Computed values

Formula	Symmetry	Case	experiment	Theory	net magnetization [μB per atom]
calcite-type VBO3	R-3c	-	net moment = 0.362 μB/atom (from static magnetisation)	r2SCAN+U	0.40
orthorhombic Sr3CrP3	Cmce, orthorhombic	-	-	r2SCAN+rVV10	0.43
cubic ZrRuRhGa	F-43m, cubic	-	-	revTPSS	0.00
trigonal Cs2ReF6 (cesium hexafluororhenate(IV))	P-3m1, trigonal	under biaxial strain of -0.75% in the (0001) plane	-	OFR2	0.33
monoclinic Ti4V2N3S3	C2/c, monoclinic	-	-	r2SCAN	0.00
Mn3Si4	I4/mmm	spins ferromagnetic	-	WC	0.00
rhombohedral CeYSeS	R3m, rhombohedral	-	-	r2SCAN	0.30
SiAs12O20	I-4	-	-	HSEsol	0.00
orthorhombic Mo5NiP2	Pmmn, orthorhombic	-	-	r2SCAN+rVV10	0.00
trigonal Ta2CrGe3C6	P3m1, trigonal	-	-	SCAN	0.21
Cu2CdSiSe4	Pmn21	-	-	HSE06	0.00
Ra2Fe(HP2O7)(P2O7)	P1	-	-	r2SCAN+U	0.00
tetragonal Ti2SiAs3	P-4m2, tetragonal	-	-	r2SCAN	0.00
K2HgSn	Cmcm	-	-	r2SCAN+rVV10	0.00
rhombohedral Li4CrHf3S8	R-3m, rhombohedral	-	-	r2SCAN	0.23
Rb4Pd	P63/m	-	-	r2SCAN+rVV10	0.00
monoclinic In2Ga3O7	P2_1/m, monoclinic	-	-	r2SCAN	0.00
tetragonal ordered In0.8Al0.2P	I-4, tetragonal	-	-	r2SCAN	0.00
orthorhombic CdSeO4 (cadmium selenate)	Cmcm, orthorhombic	-	-	r2SCAN+rVV10	0.00
cubic Ba3GaO	Pm-3m, cubic	-	-	r2SCAN	0.15
orthorhombic ZrSnO4	Pca2_1, orthorhombic	-	-	r2SCAN	0.00
orthorhombic Ta2O3Cl3	Cmmm, orthorhombic	-	-	HSE06	0.00
tetragonal Ga13O2N11	I-4m2, tetragonal	-	-	PBEsol	0.00
monoclinic CuUCl6	C2/m, monoclinic	-	-	r2SCAN+rVV10	0.12